Calculated properties

With anisotropic Eliashberg theory in r²SCAN, we obtain for LaGa2 [P6/mmm] a superconducting transition temperature from anisotropic Eliashberg theory with the r2SCAN functional of 2.6 K.
Calculations on CuGaAl intermetallic [P4mm] with anisotropic Eliashberg theory in r²SCAN yield a superconducting transition temperature from anisotropic Eliashberg theory with the r2SCAN functional of 0.0 K.
Calculations on MgZr6CdAl2 [Cmmm] with anisotropic Eliashberg theory in r²SCAN yield a superconducting transition temperature from anisotropic Eliashberg theory with the r2SCAN functional of 2.2 K.
With anisotropic Eliashberg theory in r²SCAN, we obtain for BaPtSb (barium platinum antimonide) [P-6m2] a superconducting transition temperature from anisotropic Eliashberg theory with the r2SCAN functional of 1.9 K. When BaPtSb (P-6m2) is measured, the superconducting temperature is 1.64 K (by heat capacity, on single crystals).
Calculations on LiY2MgRh8 [P-4m2] with anisotropic Eliashberg theory in r²SCAN yield a superconducting transition temperature from anisotropic Eliashberg theory with the r2SCAN functional of 8.1 K.
Calculations on NaAuSn intermetallic [Pnma] with anisotropic Eliashberg theory in r²SCAN yield a superconducting transition temperature from anisotropic Eliashberg theory with the r2SCAN functional of 0.0 K.
With anisotropic Eliashberg theory in r²SCAN, we obtain for Sc3Zr2S4 (scandium zirconium sulfide) [P-3m1] a superconducting transition temperature from anisotropic Eliashberg theory with the r2SCAN functional of 5.4 K.
Calculations on BaIr2H7 (barium iridium hydride) [Cmmm] with anisotropic Eliashberg theory in r²SCAN yield a superconducting transition temperature from anisotropic Eliashberg theory with the r2SCAN functional of 4.6 K.